We ran WC on Ca2AlTaO6 (#225) and found that its atomic volume is 11 Å3/atom.
When Sr3Zn2In4 (#12) is calculated with DFT-r2SCAN, the atomic volume is 29 Å3/atom.
We ran r2SCAN+rVV10 on double perovskite Ba2ScTaO6 and found that its atomic volume is 14 Å3/atom.
When Pd15OsSe32 (#2) is calculated with DFT-r2SCAN, the atomic volume is 21 Å3/atom.
When SiO2 (silica) (#72) (under uniaxial strain of -2.4% in the [100] direction) is calculated with DFT-PBEsol, the atomic volume is 13 Å3/atom. Measurements on unstrained SiO2 (P3121) find a volume of 12.56 Å³/atom (diffraction).
We ran PET-OMat-S (machine-learned potential) on ZrNb2WP4 (#25) and found that its atomic volume is 16 Å3/atom.
When Ti3Ge (#63) is calculated with DFT-r2SCAN, the atomic volume is 16 Å3/atom.
We ran DFT-r2SCAN on NiB8 (R-3m) and found that its atomic volume is 7 Å3/atom.
We ran DFT-r2SCAN on Ba3RhSn3 (#12) and found that its atomic volume is 34 Å3/atom.
We ran DFT-r2SCAN on CaZnOS (calcium zinc oxysulfide) (#186) and found that its atomic volume is 17 Å3/atom.
We ran DFT-r2SCAN on GdOs3O9 (#11) and found that its atomic volume is 12 Å3/atom.
When Zn5S2SeTe2 (Cm) (+2% biaxial strain in the (001) plane) is calculated with Stillinger-Weber (force field), the atomic volume is 24 Å3/atom.
When Pb2Fe2OS2F2 (#139) (under 6 GPa) is calculated with PET-OMat-S (machine-learned potential), the atomic volume is 16 Å3/atom.
When Na6TePo2 (#71) is calculated with DFT-PBEsol, the atomic volume is 33 Å3/atom.
We ran DFT-r2SCAN on KIn2F7 (#71) and found that its atomic volume is 15 Å3/atom. As measured, KIn2F7 (P21/m) has a volume of 14.44 Å³/atom (diffraction).
When K3TmBi2S6 (#12) is calculated with r2SCAN+rVV10, the atomic volume is 26 Å3/atom.
When Ti2Ta5 (#139) is calculated with DFT-r2SCAN, the atomic volume is 18 Å3/atom.
When a random mixed crystal of Cu0.254Ag0.746 (#225) is calculated with DFT-r2SCAN, the atomic volume is 16 Å3/atom.
When PbHg3SeTe3 (#160) is calculated with vdW-DF3-opt1, the atomic volume is 36 Å3/atom.
When Li5Pt2H9 (#140) is calculated with DFT-r2SCAN, the atomic volume is 9 Å3/atom.
When AlF3 (aluminum fluoride) (#182) is calculated with DFT-r2SCAN, the atomic volume is 10 Å3/atom. Measurements on AlF3 (R-3c) find a volume of 10.92 Å³/atom (diffraction).
We ran HISS on HfMoGe (#62) ((010) in-plane biaxial strain of +0.5%) and found that its atomic volume is 17 Å3/atom.
We ran PET-OMAD-S+D3(BJ) (machine-learned potential) on Li2AgAuHfS4 (#23) and found that its atomic volume is 19 Å3/atom.
We ran DFT-HSE06 on BeHgSnSe4 (#82) and found that its atomic volume is 26 Å3/atom.
When RbZnAuS2 (#66) is calculated with DFT-r2SCAN, the atomic volume is 25 Å3/atom.
We ran DFT (LDA) on InAl2NAs2 (#156) ((0001) in-plane biaxial strain of -1.5%) and found that its atomic volume is 19 Å3/atom.
When Cs3BaPb2Br9 (P-3m1) is calculated with r2SCAN+rVV10, the atomic volume is 44 Å3/atom.
When Na2ZnSnO4 (P2/m) is calculated with r2SCAN+rVV10, the atomic volume is 11 Å3/atom.
We ran DFT-r2SCAN on BaLa3Al2 (#26) and found that its atomic volume is 33 Å3/atom.
When LuTi2Al3Ga (#42) is calculated with PET-OMAD-S (machine-learned potential), the atomic volume is 17 Å3/atom.
We ran DFT-r2SCAN on a random mixed crystal of SiSn (3.3% Sn) (#227) and found that its atomic volume is 21 Å3/atom.
When La2GeTe (#59) is calculated with r2SCAN+rVV10, the atomic volume is 33 Å3/atom.